With PBE+D3, we obtain for alpha-Al2O3 [R-3c] an ε_inf of 3.25. Experimentally, Al2O3 (R-3c) has an electronic permittivity of 3.1 (single crystal, 300 K).
Calculations on monoclinic CrF2O2 [P2_1/c, #14] with r2SCAN and r2SCAN+rVV10 yield an ε_inf of 3.03, a vibrational part of the static dielectric constant of 2.25, a n of 1.74, a Δn of 0.079, a normal-incidence reflectance below the band gap of 0.073 and an α_el of 5.89 Å³ per formula unit.
Calculations on olivine-type GeHoNaO4 with DFT-HSE06 yield an ε_inf of 2.96, a n of 1.72, a Δn of 0.037, a normal-incidence reflectance below the band gap of 0.070 and an α_el of 9.01 Å³ per formula unit.
With DFT-r2SCAN, we obtain for monoclinic yttrium scandium tungsten nitride (YScW2N6) [C2/c, #15] an ε_inf of 6.68, a vibrational part of the static dielectric constant of 8.88, a n of 2.58, a Δn of 0.167, a normal-incidence reflectance below the band gap of 0.195 and an α_el of 23.4 Å³ per formula unit.
With DFT-HSE06, we obtain for pyrargyrite (Ag3S3Sb) an ε_inf of 7.70, a n of 2.77, a Δn of 0.154, a normal-incidence reflectance below the band gap of 0.221 and an α_el of 25.3 Å³ per formula unit. Experimentally, Ag3S3Sb (R3c) has a refractive index of 3.1 (pyrargyrite, at 589 nm) and a size of the birefringence of 0.2 (pyrargyrite, single crystal, at 589 nm).
With DFT-HSE06, we obtain for tetragonal barium scandium oxide (Ba3Sc2O6) [I4/mmm, #139] an ε_inf of 3.73, a n of 1.93, a Δn of 0.013, a normal-incidence reflectance below the band gap of 0.101 and an α_el of 21.0 Å³ per formula unit.
Calculations on monoclinic GeSe4Sn3 [Pm, #6] with r2SCAN and r2SCAN+rVV10 yield an ε_inf of 14.7, a vibrational part of the static dielectric constant of 13.9, a n of 3.83, a Δn of 0.268, a normal-incidence reflectance below the band gap of 0.344 and an α_el of 41.2 Å³ per formula unit.
Calculations on rhombohedral gallium sulfide (GaS) [R3m, #160] with r2SCAN and r2SCAN+rVV10 yield an ε_inf of 5.90, a vibrational part of the static dielectric constant of 2.19, a n of 2.43, a Δn of 0.317, a normal-incidence reflectance below the band gap of 0.174 and an α_el of 6.38 Å³ per formula unit. In experiments on GaS (P63/mmc), the refractive index is 2.715 (at 633 nm). In experiments on GaS (beta, hexagonal layered, P63/mmc), the electronic permittivity is 6.54 (single crystal, in the basal plane, 300 K, refractive index dispersion from transmission and reflection).
Calculations on orthorhombic zinc platinum oxide (ZnPt3O6) [Cmmm, #65] with DFT-HSE06 yield an ε_inf of 7.86, a lowest optical phonon frequency at Γ of 97 cm⁻¹ and an ω_max(Γ) with LO–TO splitting of 777 cm⁻¹.
With r2SCAN and r2SCAN+rVV10, we obtain for orthorhombic F2Ge [P2_12_12_1, #19] an ε_inf of 3.04, a vibrational part of the static dielectric constant of 15.4, a n of 1.74, a Δn of 0.076, a normal-incidence reflectance below the band gap of 0.073 and an α_el of 4.42 Å³ per formula unit.
Calculations on Lu3Al5O12 [Ia-3d] with DFT-r2SCAN yield an ε_inf of 3.43, a vibrational part of the static dielectric constant of 8.23, a n of 1.85, a Δn of 0.000, a normal-incidence reflectance below the band gap of 0.089 and an α_el of 22.5 Å³ per formula unit. Experiment gives it a refractive index of 1.84 (garnet, single crystal, at 633 nm).
Calculations on triclinic CoEr2O14S2Te2 [P-1, #2] with DFT-HSE06 yield an ε_inf of 3.19, a n of 1.79, a Δn of 0.100, a normal-incidence reflectance below the band gap of 0.080 and an α_el of 28.3 Å³ per formula unit.
With DFT-HSE06, we obtain for orthorhombic barium calcium magnesium arsenide (BaCaMgAs2) [Cmc2_1, #36] an ε_inf of 7.95, a n of 2.82, a Δn of 0.034, a normal-incidence reflectance below the band gap of 0.227 and an α_el of 23.3 Å³ per formula unit.
With r2SCAN and r2SCAN+rVV10, we obtain for monoclinic strontium calcium sulfide (Sr5CaS6) [C2/m, #12] an ε_inf of 4.35, a vibrational part of the static dielectric constant of 6.13, a n of 2.09, a Δn of 0.000, a normal-incidence reflectance below the band gap of 0.124 and an α_el of 40.0 Å³ per formula unit.
Calculations on orthorhombic B2Fe3O6 [Pnnm, #58] with DFT-HSE06 yield an ε_inf of 3.50, a n of 1.87, a Δn of 0.064, a normal-incidence reflectance below the band gap of 0.092 and an α_el of 11.9 Å³ per formula unit.
With DFT-HSE06, we obtain for suolunite (Ca2Si2O5(OH)2·H2O) [Fdd2, #43] an ε_inf of 2.60, a n of 1.61, a Δn of 0.010, a normal-incidence reflectance below the band gap of 0.055 and an α_el of 13.6 Å³ per formula unit. Experiment gives it a refractive index of 1.61 (suolunite, at 589 nm, least principal value).
With DFT-HSE06, we obtain for hexagonal ClInK6Te4 [P6_3mc, #186] an ε_inf of 3.92, a n of 1.98, a Δn of 0.019, a normal-incidence reflectance below the band gap of 0.108 and an α_el of 51.5 Å³ per formula unit.
Calculations on monoclinic NSbSr2Zn [P2_1/m, #11] with r2SCAN and r2SCAN+rVV10 yield an ε_inf of 8.14, a vibrational part of the static dielectric constant of 8.56, a n of 2.85, a Δn of 0.560, a normal-incidence reflectance below the band gap of 0.231 and an α_el of 20.7 Å³ per formula unit.
With DFT-r2SCAN, we obtain for Mg2ZnSnF8 [Cmmm] an ε_inf of 2.53, a vibrational part of the static dielectric constant of 10.6, a n of 1.59, a Δn of 0.069, a normal-incidence reflectance below the band gap of 0.052 and an α_el of 12.5 Å³ per formula unit.
Calculations on AgAl3As2Te2 [P-4m2] with DFT-HSE06 yield an ε_inf of 7.74, a n of 2.78, a Δn of 0.054, a normal-incidence reflectance below the band gap of 0.222 and an α_el of 34.7 Å³ per formula unit.
With r2SCAN and HSE06, we obtain for tetragonal yttrium copper oxide (YCu2O4) [I4_1/a, #88] an ε_inf of 5.83, a vibrational part of the static dielectric constant of 5.57, a n of 2.41, a Δn of 0.345, a normal-incidence reflectance below the band gap of 0.172 and an α_el of 11.2 Å³ per formula unit.
Calculations on monoclinic K3MoO7P [C2/m, #12] with DFT-r2SCAN yield an ε_inf of 2.70, a vibrational part of the static dielectric constant of 4.92, a n of 1.64, a Δn of 0.043, a normal-incidence reflectance below the band gap of 0.059 and an α_el of 15.9 Å³ per formula unit.
Calculations on hexagonal B6BrCs3H12S4 [P6_3mc, #186] with DFT-r2SCAN yield an ε_inf of 2.94, a vibrational part of the static dielectric constant of 2.57, a n of 1.71, a Δn of 0.004, a normal-incidence reflectance below the band gap of 0.069 and an α_el of 38.9 Å³ per formula unit.
Calculations on Ag3SbF12 [P-1] with DFT-HSE06 yield an ε_inf of 3.61, a n of 1.90, a Δn of 0.366, a normal-incidence reflectance below the band gap of 0.097 and an α_el of 26.2 Å³ per formula unit.
Calculations on orthorhombic Al2O6Se [Pnnm, #58] with DFT-r2SCAN yield an ε_inf of 3.42, a vibrational part of the static dielectric constant of 5.64, a n of 1.85, a Δn of 0.128, a normal-incidence reflectance below the band gap of 0.089 and an α_el of 9.02 Å³ per formula unit.
Calculations on rhombohedral gadolinium yttrium oxide (Gd3YO6) [R-3, #148] with DFT-HSE06 yield an ε_inf of 3.68, a n of 1.92, a Δn of 0.015, a normal-incidence reflectance below the band gap of 0.099 and an α_el of 17.6 Å³ per formula unit.
Calculations on tetragonal strontium zinc nitride (Sr2ZnN2) [I4/mmm, #139] with DFT-HSE06 yield an ε_inf of 5.18, a n of 2.28, a Δn of 0.363, a normal-incidence reflectance below the band gap of 0.152 and an α_el of 13.2 Å³ per formula unit.
Calculations on monoclinic CaFe2O12Si4 [C2, #5] with DFT-HSE06 yield an ε_inf of 3.21, a n of 1.79, a Δn of 0.037, a normal-incidence reflectance below the band gap of 0.080 and an α_el of 21.8 Å³ per formula unit.
Calculations on SnGe2O4 [P42/mbc] with DFT-HSE06 yield an ε_inf of 4.36, a n of 2.09, a Δn of 0.068, a normal-incidence reflectance below the band gap of 0.124 and an α_el of 13.3 Å³ per formula unit.
With DFT-HSE06, we obtain for CdGeN2 [Pna21] an ε_inf of 5.62, a n of 2.37, a Δn of 0.037, a normal-incidence reflectance below the band gap of 0.165 and an α_el of 7.59 Å³ per formula unit.
Calculations on MgInGaSe4 [I-4] with r2SCAN and r2SCAN+rVV10 yield an ε_inf of 6.07, a vibrational part of the static dielectric constant of 2.90, a n of 2.46, a Δn of 0.044, a normal-incidence reflectance below the band gap of 0.179 and an α_el of 27.7 Å³ per formula unit.
With DFT-HSE06, we obtain for monoclinic AgP3Se6 [C2, #5] an ε_inf of 9.20, a n of 3.03, a Δn of 0.893, a normal-incidence reflectance below the band gap of 0.254 and an α_el of 41.8 Å³ per formula unit.